Calculated properties

Compound  Space group  Case  Functional  Remark  Result  experiment
BAlN<sub>2</sub>  P-4m2, No. 115  -  GGA-PBE  -  electron effective mass m* 0.42 m_e  -
dolomite CaMgC<sub>2</sub>O<sub>6</sub>  -  pressure: 4 GPa  GGA-PBEsol  -  calculated band gap E<sub>g</sub> 5.07 eV  -
Ta<sub>2</sub>O<sub>5</sub>  Pmmn, No. 59  -  GGA-PBEsol  -  static dielectric constant 97.9  Ta2O5 (phase not stated): static permittivity = 25 (298 K, approximate)
CaZrAl4  R-3m  -  r²SCAN  -  formation energy from the elements -0.45 eV per atom  -
GdHO  F-43m, No. 216  -  r²SCAN  -  net magnetization 0.00 μB/atom  -
cubic SrSnO3  Pm-3m  -1% uniaxial strain along [001]  GGA-PBE  doubtful  static dielectric constant 84.5  unstrained SrSnO3 (Pnma): static permittivity = 12 (ceramic)
Ac<sub>2</sub>TeI<sub>2</sub>  R-3m, No. 166  -  GGA-PBE  -  isolated-layer ionization energy IE (work function if metallic) 3.54 eV; vacuum level difference across the freestanding monolayer 0.00 eV; calculated ΔE<sub>g</sub> (free-standing 1L − bulk) 0.00 eV; 2D magnetization M<sub>2D</sub> of a freestanding layer 0 μB per nm²; exfoliation energy (E<sub>exf</sub>) 0.60 meV/Å^2  -
theta-TaN  P-6m2  +3% uniaxial strain along [0001]  GGA-PBEsol  -  electronic density of states near the Fermi level (within about 0.2 eV) 0.034 states/eV per atom; energy relative to the unstrained structure 22.67 meV per atom; uniaxial stress (tension positive) 22.36 GPa  -
Cs<sub>2</sub>PdCl<sub>5</sub>  P4/mmm, No. 123  -  r²SCAN+rVV10  -  cell volume per atom 31.9 Å³/atom  -
K<sub>2</sub>AlF<sub>5</sub>  P4/mmm, No. 123  -  r²SCAN  -  electronic dielectric constant 1.81; frequency of the lowest-lying optic mode at the zone centre 99 cm-1; ω<sub>max</sub>(Γ) with LO–TO splitting 702 cm-1; total bandwidth of hyperbolic dispersion 261 cm-1; wavenumber of the lowest infrared-active vibration 99 cm-1  -
CaLaO2(NO2)  Cm  -  HSE  -  calculated band gap E<sub>g</sub> 3.57 eV  -
YThTe<sub>4</sub>I  Amm2, No. 38  -  r²SCAN+rVV10, for the best-conducting or the mean polarisation  -  E<sub>pl</sub> of the lowest plasmon mode (best-conducting or average polarization) 16.02 eV  -
hexagonal WC  -  -  LDA (VWN)  -  ρ<sub>0</sub> × λ (∥ c) 27.04 10⁻¹⁶ Ω m²  -
AgP<sub>3</sub>  I-42d, No. 122  -  HSE  -  calculated band gap E<sub>g</sub> 1.19 eV  -
Na3BaSrN  P-3m1  -  r²SCAN  -  cell volume per atom 35.7 Å³/atom  -
LiReMn<sub>2</sub>H<sub>6</sub>  Fm-3m, No. 225  -  r²SCAN+rVV10  -  ρ 6.52 g/cm^3; cohesive energy of the solid 3.15 eV per atom  -
GaAsH<sub>2</sub>Cl<sub>2</sub>  Pmmn, No. 59  -  r²SCAN+D4  -  formation energy from the elements -0.65 eV per atom  -
Ba<sub>2</sub>SmInSe<sub>5</sub>  Cmc2<sub>1</sub>, No. 36  -  GW (G0W0@r²SCAN)  4f levels left out  calculated band gap E<sub>g</sub> 2.43 eV  -
YbCu<sub>2</sub>  Imma, No. 74  -  anisotropic Eliashberg theory in PBEsol  -  anisotropic Eliashberg T<sub>c</sub> 0.0 K  -
TlIn<sub>2</sub>GaSe<sub>4</sub>  I222, No. 23  -  r²SCAN+rVV10  -  ρ 6.39 g/cm^3; signed distance to the hull of all other phases (positive above) 49 meV per atom; cohesive energy of the solid 3.30 eV per atom  -
CoMnVO<sub>4</sub>  Cm, No. 8  -  r²SCAN+U  -  largest site-resolved magnetic moment 3.52 μ_B; saturation magnetic polarisation J<sub>s</sub> 0.93 T; spin polarization ratio at the Fermi energy (absolute value) 100 %; magnetic energy difference ΔE = E<sub>other</sub> − E<sub>FM</sub> (lowest-energy other order) -25 meV per magnetic atom  -
Lu<sub>2</sub>Cu(SO<sub>4</sub>)<sub>2</sub>(TeO<sub>3</sub>)<sub>2</sub>  P-1, No. 2  -  r²SCAN  -  largest site-resolved magnetic moment 0.69 μ_B; saturation magnetic polarisation J<sub>s</sub> 0.00 T; magnetic energy difference ΔE = E<sub>other</sub> − E<sub>FM</sub> (lowest-energy other order) -2 meV per magnetic atom  -
CsSrCl3  P4/mbm  -  r²SCAN+rVV10  -  cell volume per atom 34.6 Å³/atom  -
CsTlI2  P-3m1  (10-10) surface, 9.0 Å film  GLLB-SC  -  calculated smallest direct gap 5.502 eV  -
ordered Al<sub>0.75</sub>Ga<sub>0.25</sub>P  P-43m, No. 215  -  HSE06+D3(BJ)  doubtful: it includes the strain energy of another functional's geometry  E<sub>mix</sub> (ref. AlP and GaP, both F-43m) 2.153 meV per atom  -
CrB<sub>4</sub>  P4<sub>2</sub>/mnm, No. 136  -  r²SCAN  -  net magnetization 0.00 μB/atom  -
SrAuSi  P-6m2, No. 187  -  r²SCAN  -  ρ 7.06 g/cm^3; cohesive energy of the solid 4.00 eV per atom; Fermi-level density of states 0.58 per eV per atom  -
AlTaC2  R-3m  -  GGA-PBEsol  -  lowest zone-centre optic mode frequency (negative when imaginary) 136.2 cm-1; ab-plane electron-phonon resistivity at 300 K 16.91 μΩ cm; phonon-limited resistivity along the c axis at 300 K 23.24 μΩ cm; electron-phonon coupling constant λ 0.442; electronic mean free path at T = 300 K 9.697 nm  -
KNi<sub>2</sub>CrF<sub>8</sub>  C2/m, No. 12  -  r²SCAN+U+rVV10  -  cell volume per atom 14.7 Å³/atom  -
CuAsSe<sub>2</sub>  P-4m2, No. 115  -  LDA  -  electronic density of states near the Fermi level (within about 0.2 eV) 0.360 states/eV per atom; mean Fermi speed 3.900 10⁵ m/s  -
CsAu  C2/c, No. 15  -  r²SCAN  -  cell volume per atom 39.8 Å³/atom  CsAu (Pm-3m): volume = 38.60 Å³/atom (293 K, diffraction)
Rb<sub>6</sub>Cd<sub>8</sub>O<sub>11</sub>  P2<sub>1</sub>/c, No. 14  -  r²SCAN  -  formation energy from the elements -1.25 eV per atom  -